Computed values

tetragonal Sc$_2$NiAg in P4/mmm | r²SCAN | enthalpy of formation -0.4 eV per atom
orthorhombic Rb$_2$TcO$_4$ in Pnma | r²SCAN | enthalpy of formation -1.8 eV per atom
monoclinic KHClI in Pm | GGA-PBEsol | enthalpy of formation -1.1 eV per atom
cubic Cs$_2$LiRhF$_6$ in Fm$\bar{3}$m | LDA | enthalpy of formation -2.6 eV per atom
orthorhombic Zr$_3$GaN in Cmcm | r2SCAN+rVV10 | enthalpy of formation -1.2 eV per atom
triclinic YSc$_3$Zr$_{10}$O$_{26}$ in P$\bar{1}$ | r2SCAN+rVV10 | enthalpy of formation -3.8 eV per atom
Sr2Ca2Be3(SO4)F12 in P-4m2 | r²SCAN | enthalpy of formation -3.5 eV per atom
orthorhombic In$_2$GaAlN$_2$P$_2$ in Amm2 | HSE | enthalpy of formation -0.2 eV per atom
monoclinic W$_4$Mo$_4$Re$_3$Si$_{22}$ in Cm | r²SCAN | enthalpy of formation -0.4 eV per atom
trigonal SnGeSiO$_6$ in P312 | r²SCAN | enthalpy of formation -2.2 eV per atom
Sc2AlCo3 in R-3m | r²SCAN | enthalpy of formation -0.3 eV per atom
Zr6Mn2FeRh3 in Cmmm | vdW-DF-cx (remark: doubtful: it includes the strain energy of another functional's geometry) | enthalpy of formation -0.5 eV per atom
orthorhombic Ag$_3$Sn | HSE | enthalpy of formation 0.0 eV per atom; vs lab value: formation enthalpy = -18.76 kJ/mol (298.15 K, solid-state EMF at 327-427 K)
tetragonal Zr$_2$NiRhCu$_2$In$_2$ in P$\bar{4}$m2 | r²SCAN | enthalpy of formation -0.4 eV per atom
AgFe2V3O12 in P-1 | r2SCAN+U | enthalpy of formation -1.8 eV per atom
ZnRe2O8·4H2O in P-1 | r2SCAN+rVV10 | enthalpy of formation -1.4 eV per atom
orthorhombic SrPoS$_3$ in Pna2$_1$ | r2SCAN+rVV10 | enthalpy of formation -1.0 eV per atom
lithium nitrate in R-3c | PBE0 | enthalpy of formation -1.0 eV per atom; vs lab value: formation enthalpy = -482 kJ/mol (298 K)
rhombohedral Sr$_2$PdGa in R3m | r2SCAN+rVV10 | enthalpy of formation -0.5 eV per atom
monoclinic Hf$_4$N$_3$ in C2/m | GGA-PBEsol (remark: doubtful: two programs disagree under PBEsol) | enthalpy of formation -1.7 eV per atom
CaInP in P3m1 | BLYP+D3 | enthalpy of formation -0.9 eV per atom
cubic CeIr$_2$ in Fd$\bar{3}$m | r2SCANh | enthalpy of formation -0.9 eV per atom
hexagonal YMg$_5$ in P6/mmm | r²SCAN | enthalpy of formation 0.0 eV per atom
tetragonal Ta$_5$VMn$_4$ in P4/mmm | r²SCAN | enthalpy of formation -0.1 eV per atom